First-principles data

compound  symmetry  case  experimental value  functional  remark  result
TlFeO₂  P2₁, monoclinic  -  -  r2SCAN+rVV10  -  modulus of elasticity in shear 18 GPa; E 46 GPa
monoclinic RbSmP$_4$O$_{12}$  C2/c, no. 15  -  -  DFT (r2SCAN)  -  ε$_{inf}$ 2.59; ionic dielectric constant ε$_{ion}$ 4.36; refr. index 1.61; double refraction 0.003; reflectivity below the band gap 0.055; electronic polarizability 20.5 Å³ per formula unit
orthorhombic BaCuSnSb  Cmcm, no. 63  -  -  r2SCAN+rVV10  -  hyperbolic bandwidth 0.00 eV; mean imaginary part of the interband dielectric function from 800 to 2500 nm 28
CdZnS2  Pmc21  S on Cd's site  -  r2SCAN with HSE06 band edges  further charges may be stable  (+/2+) CTL above the VBM 0.03 eV; (+/2+) CTL below the CBM 2.59 eV; (0/+) CTL above the VBM 0.74 eV; (0/+) CTL below the CBM 1.88 eV; (2-/0) CTL above the VBM 1.82 eV; (2-/0) CTL below the CBM 0.79 eV
Ca4AsNSe  I4mm  -  -  HSE06 + spin-orbit coupling  -  a-axis electrical conductivity per relaxation time σ/τ of the undoped material at 900 K 0.00010 ×10¹⁸ per Ω m s; σ$_c$/τ (undoped, 900 K) 4e-05 ×10¹⁸ per Ω m s
tetragonal Sn$_2$TiO$_4$  P4$_2$/mbc, no. 135  +1.5% [110] uniaxial strain  unstrained Sn2TiO4 (P42/mbc): band gap = 1.5 eV (powder, surface photovoltage spectroscopy)  DFT-PBEsol  -  calculated energy gap 1.03 eV
tetragonal YSc$_2$InN$_4$  P$\bar{4}$2m, no. 111  -  -  DFT-PBEsol  -  hole conductivity effective mass (directional harmonic mean) 2.615 m₀; Voigt–Reuss–Hill shear modulus 38.27 GPa; E$_{Hill}$ 104.9 GPa; maximum zone-centre phonon frequency ω$_{max}$ of the modelled cell 601.4 1/cm; mixing energy relative to YSc$_3$N$_4$ and YIn$_3$N$_4$ in the P$\bar{4}$3m structure -0.049 meV atom⁻¹; ν$_H$ 0.371
orthorhombic V$_6$W$_5$Cr  Immm, no. 71  -  -  DFT (r2SCAN)  -  ρλ along the worst axis 13.8 ×10⁻¹⁶ Ω m²
tetragonal Rb$_3$PdH$_5$  P4/mbm, no. 127  Rb on the Pd site (Rb$_{Pd}$)  -  r2SCAN with HSE06 band edges  -  (+/3+) CTL above the VBM 1.35 eV; (+/3+) CTL below the CBM 2.45 eV; (-/+) CTL above the VBM 2.72 eV; (-/+) CTL below the CBM 1.08 eV
Y2Zr2N3  C2/m  -  -  DFT (r2SCAN)  -  R(450 nm) 37 %; R(550 nm) 40 %; R(633 nm) 40 %; R(650 nm) 42 %
hexagonal Ti$_3$Se$_4$(11$\bar{2}$0)/orthorhombic BaGeO$_3$(001) interface  -  -  -  r2SCAN+rVV10  -  shortest interatomic distance across the interface 1.95 Å; interface dipole barrier 2.18 eV
Ta2MoIr  P4/mmm  -  -  DFT (r2SCAN)  -  first-neighbor distance r(Ta–Ir) 2.77 Å; first-neighbor distance r(Ta–Mo) 2.77 Å
orthorhombic LiRhSnO$_4$  Imma, no. 74  -  -  DFT (r2SCAN)  -  main component V$_{zz}$ of the EFG tensor at Sn -8.63 ×10²¹ V/m²; η$_Q$(Sn) 0.58
Fr2MoCuI6  Fm-3m  at 1.5 GPa  -  BEEF-vdW  not the ground state  net magnetic moment μ 0.30 μ_B/atom
monoclinic P$_2$S$_7$(010) surface  P2$_1$/c, no. 14  S termination above S, S, S and S, from the bulk band edges  -  r2SCAN+rVV10  -  conduction band minimum below the vacuum level 4.15 eV
rhombohedral CsLiHg$_2$Cl$_6$  R$\bar{3}$, no. 148  -  -  r2SCAN+rVV10  -  mean atoms-in-molecules (AIM) charge on Cs 0.90 e; mean atoms-in-molecules (AIM) charge on Li 0.91 e; mean atoms-in-molecules (AIM) charge on Hg 0.95 e; mean atoms-in-molecules (AIM) charge on Cl -0.62 e